Computed values

When Zn2AuY3 [P-3m1] is calculated with PET-OMAD-S (machine-learned potential), the modulus of rigidity (Hill average) is 31.87 GPa, the Young's modulus (Voigt–Reuss–Hill average) is 83.11 GPa, the elastic modulus C11 is 118.8 GPa, the elastic modulus C12 is 50.90 GPa, the elastic modulus C13 is 42.83 GPa and the elastic modulus C33 is 125.6 GPa. We ran r²SCAN on Cu2NiY [R3m] and found that its spectral extent of optical hyperbolicity is 0.00 eV and its avg. Im ε_inter for λ from 800 to 2500 nm is 36. We ran r²SCAN on CuSrF4 [I4/mcm] and found that its avg. Bader charge (Sr) is 1.73 e, its avg. Bader charge (Cu) is 1.38 e and its avg. Bader charge (F) is -0.78 e. When Ni2Si [Pnma] is calculated with GGA-PBE, the orientation-averaged shear modulus G is 61.5 GPa, the polycrystalline elastic modulus E is 167 GPa, the ν (polycrystalline) is 0.355, the elastic modulus C11 is 215 GPa, the elastic modulus C12 is 150 GPa and the elastic modulus C13 is 144 GPa. In experiments on it, the Young's modulus is 160.88 GPa. We ran r²SCAN on the Bi2Ca2O2S3(10-1) surface [C2/m] (top layer Ca, then O) and found that its out-of-plane displacement of outer calcium atoms (positive away from the slab centre) is -1.12 angstrom. When Pt6CdSn [P4/mmm] is calculated with r²SCAN, the volume is 16 Å³/atom. When delafossite CuSmO2 is calculated with r²SCAN, the number of electrons in occupied 5d states per Sm atom is 1.3, the mean energy of the filled samarium 5d states measured from the valence band edge is -3.57 eV, the number of electrons in occupied 3d states per Cu atom is 9.6, the mean energy of the filled copper 3d states measured from the valence band edge is -0.99 eV, the number of electrons in occupied 2p states per O atom is 5.0 and the mean energy of the filled oxygen 2p states measured from the valence band edge is -3.43 eV. When a lanthanum dopant on a mercury site (LaHg) in Hg3MgSe4 [P-43m] (at the allowed chemical potentials that minimize its formation energy) is calculated with r²SCAN+rVV10 with HSE06 band edges, the energy of defect formation with the Fermi level at the gap centre is 0.83 eV. We ran r²SCAN on Y2GeO5 [Cmc21] ((001) biaxial strain, ε_∥ = +2%, ε_⊥ = 0) and found that its computed lowest direct bandgap is 3.006 eV. When La2Si2O7 [P1] is calculated with r²SCAN, the upper limit of the energy barrier to polarisation reversal is 152 meV/atom, the upper bound to the double-well depth of the polar distortion is -1.4 meV/atom, the upper limit on the intrinsic ferroelectric switching field E_sw is 270 MV/cm and the total-energy difference E(nonpolar reference) − E(polar) is -1.4 meV/atom. When a neutral missing platinum atom (VPt) (site 1 of 4) in Pd2Pt9Ti [P4/mmm] (24 atoms per supercell) is calculated with PBEsol+DMFT, the max. long-lived d moment (PM state) is 0.062 μ_B and the maximum short-time (τ = 0) d-shell moment is 1.526 μ_B. We ran r²SCAN on ZnPbF6 [R-3] and found that its computed lowest direct bandgap including spin-orbit interaction is 2.56 eV. When BiGa2Sc5 [I4/mcm] is calculated with r²SCAN, the Fermi-level DOS including spin-orbit effects is 0.85 per eV per atom. We ran r²SCAN+rVV10 on amorphous Al47Hf39Si14 oxide (remark: a learned potential made the glass) and found that its volumetric mass density is 5.95 g/cm³. When TiNiO3 [Pnma] is calculated with HSE06, the largest single-site spin moment (m_max) is 1.726 μ_B. Measurements on TiNiO3 (R-3) find an ordered moment of 2.25 μB (powder, for Ni, neutron diffraction). When Pu2ScBr6 [C2/m] is calculated with r²SCAN+rVV10, the zz component of the Sc electric-field-gradient tensor in its principal axis system is -1.76 ×10²¹ V/m², the η_Q(Sc) is 0.56, the Sc NQCC (absolute value) is 9.36 MHz and the highest Sc NQR frequency is 1.94 MHz. We ran r²SCAN+rVV10 on AlGa2Sb3 [I-4m2] and found that its number of electrons in occupied 5p states per Sb atom is 3.4 and its mean energy of the filled antimony 5p states measured from the valence band edge is -2.87 eV. When Mn5Nb4Sc [P4/mmm] is calculated with r²SCAN + spin-orbit coupling, the local orbital moment on Sc for spin quantisation along the a axis is 0.004 μ_B. We ran r²SCAN+rVV10 shifted to the HSE06 gap on Fr2HF [I41/amd] and found that its lowest photon energy with direct absorption coefficient α_dir ≥ 1 μm⁻¹ is 3.59 eV, its computed offset of the absorption onset above the band gap is 0.02 eV, its lowest photon energy with direct absorption coefficient α_dir ≥ 10 μm⁻¹ is 4.30 eV, its α at 589 nm (direct transitions only) is 0.00 per μm and its ideal solar cell efficiency η (thickness L = 0.5 μm, direct absorption) is 0.9 %. We ran PBEsol+SOC on the ZnPdRhFe(110) surface [F-43m] (film 4.2 angstroms in thickness) and found that its N(E) within ~0.2 eV of E_F is 0.759 states/eV per atom, its largest single-site spin moment (m_max) is 3.222 μ_B and its magnitude of the largest atomic orbital magnetic moment is 0.074 μ_B. When AuPt2PdBa8 [P2/m] is calculated with r²SCAN, the stiffness coefficient c44 is 10.9 GPa, the stiffness coefficient c55 is 13.3 GPa, the stiffness coefficient c66 is 10.0 GPa, the stiffness coefficient c15 is 0.4 GPa, the stiffness coefficient c25 is 0.9 GPa and the stiffness coefficient c35 is 0.7 GPa. When GaMn4C2 [Cmcm] is calculated with r²SCAN, the zz component of the Ga electric-field-gradient tensor in its principal axis system is 3.05 ×10²¹ V/m², the η_Q(Ga) is 0.53, the Ga NQCC (absolute value) is 12.6 MHz, the highest Ga NQR frequency is 6.59 MHz, the zz component of the C electric-field-gradient tensor in its principal axis system is -0.64 ×10²¹ V/m² and the η_Q(C) is 0.87. We ran HSE06 + spin-orbit coupling on hole carriers in Y2SrS4 [Pnma] and found that its Seebeck coefficient α for a doping density of 1e+18/cm³ at 600 K is 606 μV/K, its Seebeck coefficient α for a doping density of 1e+19/cm³ at 600 K is 409 μV/K, its Seebeck coefficient α for a doping density of 1e+20/cm³ at 600 K is 220 μV/K and its Seebeck coefficient α for a doping density of 1e+21/cm³ at 600 K is 86 μV/K. We ran r²SCAN on kyanite (Al2SiO5) and found that its avg. Bader charge (Al) is 2.60 e, its avg. Bader charge (Si) is 3.33 e and its avg. Bader charge (O) is -1.71 e. We ran HISS on Ru4W3Ta2 [P-3m1] and found that its volume is 15 Å³/atom. We ran GGA-PBEsol on Ca2Al2SiGeO8F2 [C2] and found that its volume is 11 Å³/atom. We ran r²SCAN with HSE06 band edges on Cl on S's site in FeAsS [P21/c] (in the growth that favours it most) and found that its charge-state +1 formation energy (E_F at the VB maximum) is 1.08 eV, its charge-state 0 formation energy (E_F at the VB maximum) is 1.76 eV and its charge-state -1 formation energy (E_F at the VB maximum) is 3.05 eV. We ran r²SCAN on InMg [I41/amd] and found that its 5s-projected local density of states at the Fermi level per eV per indium atom is 0.095 and its 5p-projected local density of states at the Fermi level per eV per indium atom is 0.46. When GaTa2C [R-3m] is calculated with vdW-DF-cx (remark: doubtful: it includes the strain energy of another functional's geometry), the energy relative to the R3m phase is 97.24 meV/atom. When RuCoSrO6 [P312] is calculated with r²SCAN+U, the hole eff. mass (ab plane) is 4.7 mₑ and the c-axis hole effective mass is 7.3 mₑ. When gallium on the copper site (GaCu) in Ga2Cu2TeS3 [C2] (at the allowed chemical potentials that minimize its formation energy) is calculated with r²SCAN with HSE06 band edges (remark: further charges may be stable), the energy of defect formation with the Fermi level at the gap centre is 1.38 eV. When Al3Ti4Y2C3 [C2/c] is calculated with r²SCAN, the Drude plasma energy ħΩ_p is 2.42 eV, the rms Fermi velocity ⟨v_F²⟩^(1/2) is 3.04 ×10⁵ m/s, the figure of merit ρ_0λ is 26.3 ×10⁻¹⁶ Ω m², the ω_p,min is 1.37 eV, the maximum plasma frequency is 2.87 eV and the electrical resistivity times electron mean free path (ρ·λ) for transport along the best axis is 18.9 ×10⁻¹⁶ Ω m².